First-principles data

According to DFT (r2SCAN), K2LiLuF6 (space group Fm-3m, #225) has a ρ of 4.34 g/cm³, an energy relative to the most stable decomposition products of 36 meV/atom and a cohesive energy of 4.88 eV/atom.
At the optB88-vdW level, a sheet of 2H-SnS2 (space group P-3m1) (1 layer) shows a cleaving energy of 0.38 J m-2.
According to MACE-MPA-0 (machine-learned potential), LiScS2 (space group R-3m) has a volume per atom of 17.9 Å3/atom.
At the HSE06@PBE level, SrMg2Sb2 (space group P-3m1) (-2% biaxial strain in the (0001) plane) shows a calculated smallest direct gap of 2.431 eV.
According to DFT (r2SCAN), Ba2B6O11 (space group Pnn2, #34) has a calculated band gap of 5.08 eV.
At the DFT (PBE) level, BaMgAg (space group Pnma, #62) shows a ρ of 4.77 g/cm³, an energy relative to the most stable decomposition products of -13 meV/atom, a cohesive energy of 2.20 eV/atom and a DOS at the Fermi level of 0.82 per eV per atom.
At the DFT (PBEsol) level, BeZnS2 (space group P-4m2, #115) (+1% uniaxial strain along [100]) shows an electron band mass of 0.40 m₀.
At the TASK level, B3 BeTe (+1% uniaxial strain along [111]) shows an electron band mass of 0.35 m₀.
At the PET-MAD, anharmonic (SCPH), static frequency at 300 K, on a structure that the potential relaxed and DFT didn't level, Rb2CaSnPo4 (space group I-42m, #121) (temperature: 300) shows a static-limit frequency of the softest q = 0 optical phonon at 300 K from SCPH with a machine-learned force field of 31 1/cm.
At the DFT (r2SCAN) level, Gd3B2N3 (space group Cmmm, #65) shows a volume per atom of 13.1 Å3/atom.
According to DFT (PBEsol), Pt2Al3 (space group P-3m1, #164) (at 20 GPa) has a (V − V0)/V0 of -9.251 %.
According to r2SCAN+rVV10, Hg3GaAsSCl4 (space group P63mc, #186) has a ρ of 5.69 g/cm³, an energy relative to the most stable decomposition products of -59 meV/atom and a cohesive energy of 2.50 eV/atom.
At the DFT (r2SCAN) level, Li6TlNbO6 (space group R-3m, #166) shows a calculated band gap of 3.91 eV.
According to DFT (PBEsol), Na3As-type Li3P has a softest optical mode frequency at q = 0 (negative if unstable) of 128.6 1/cm, an average lattice thermal conductivity at 300 K of 3.219 W/mK, a lattice thermal conductivity perpendicular to the c axis at 300 K of 3.279 W/mK, a lattice contribution to the c-axis thermal conductivity at 300 K of 3.100 W/mK and an average lattice thermal conductivity of the isotopically pure crystal at 300 K of 3.239 W/mK.
At the r2SCAN+rVV10 level, KNdBi6 (space group Fm-3m, #225) shows a ρ of 9.69 g/cm³ and a DOS at the Fermi level of 0.562 per eV per atom.
According to DFT (r2SCAN), CaMn2P2 (space group P-3m1, #164) has an electron band mass of 1.08 m₀.
According to PET-MAD-S 1.6 (machine-learned potential), AlB2N2P (space group I-4m2, #119) has an E_f of -0.71 eV/atom.
According to DFT (PBE), Rh2NbSn (space group I4/mmm) has a magnetic moment of 0.00 Bohr magnetons per atom.
At the HSE06@PBE level, rock-salt RbH shows a calculated smallest direct gap of 3.865 eV. When RbH (Fm-3m) is measured, the band gap is 4.91 eV (powder, optical transmission).
According to the RPA on formation and cohesion (on PBEsol's orbitals), Ti4RuB2As (space group I4/mcm) (remark: from hcp Ti and grey As) has an ACFDT-RPA formation energy of -0.88 eV/atom.
At the r2SCAN+rVV10 level, BiSbSe2I2 (space group P21/m, #11) shows a volume per atom of 32.6 Å3/atom.
According to GW (G₀W₀@PBE), half-Heusler ScPdSb (at 6 GPa) has a calculated band gap of 0.50 eV. Experiment gives ScPdSb (F-43m) at ambient pressure a band gap of 0.23 eV.
At the r2SCAN+rVV10 level, Sr(OH)2 (space group Imm2, #44) shows a volume per atom of 11.2 Å3/atom.
At the AM05 level, MgZnO2 (space group P4/mmm, #123) (+2.4% biaxial strain in the (001) plane, other dimensions held) shows a hole effective mass (harmonic mean over directions) of 0.750 m₀, a ΔE vs. the undeformed cell of 12.06 meV/atom and an average in-plane normal stress (+ tensile, − compressive) of 7.960 GPa.
At the r2SCAN+rVV10 level, Hg3SnF6 (space group R-3, #148) shows an E_f of -1.93 eV/atom.
At the DFT (PBE) level, face-centered cubic Pb (remark: doubtful) shows a near-Fermi-level density of states (DOS, window half-width ≈ 0.4 eV) of 0.555 states/eV per atom.
According to DFT (r2SCAN), ErPdB4 (space group Pmma, #51) (remark: 4f levels left out) has a calculated band gap of 0.00 eV.
According to DFT (PBEsol), In3BP4 (space group P-43m, #215) has a Poisson's ratio (Hill) of 0.286, a calculated Vickers hardness (empirical relation) of 6.189 GPa, a polycrystalline longitudinal sound velocity of 5.398 km s⁻¹, an aggregate shear-wave velocity VS of 2.954 km s⁻¹ and an elastic Debye temperature θD of 354.5 K.
According to PET-OMAD-S (machine-learned potential), Mg3TiB8 (space group P6/mmm, #191) has an E_f of -0.34 eV/atom.
According to an optimally tuned hybrid with spin-orbit coupling, vacancy-ordered double perovskite Rb2PdBr6 (space group Fm-3m) has a calculated band gap of 2.35 eV.
At the DFT (PBEsol) level, AlSb (space group F-43m) (+1.5% uniaxial strain along [001]) shows a volume per atom of 29.3 Å3/atom. Measurements on unstrained AlSb (F-43m) find a volume of 28.86 Å³/atom (diffraction).
At the DFT (r2SCAN) level, InScAl2Se6 (space group Cm, #8) shows a hole effective mass (harmonic mean over directions) of 1.115 m₀.